compound & symmetry & method & energy above the ground-state hull [meV/atom] & atomization energy per atom [eV per atom] & DOS at the Fermi level [per eV per atom] & Sommerfeld constant without mass enhancement [mJ/(mol K²)] & theoretical density [g/cm³] & expt. \\
\hline
Mn2P (dimanganese phosphide) & #129 & r2SCAN meta-GGA & 0.0 & 3.84 & 0.45 & 3.18 & 6.12 & Mn2P (P-62m): Sommerfeld coefficient 23.7 mJ/(mol K²) (by adiabatic calorimetry), density 6.333 g/cm³ (X-ray) \\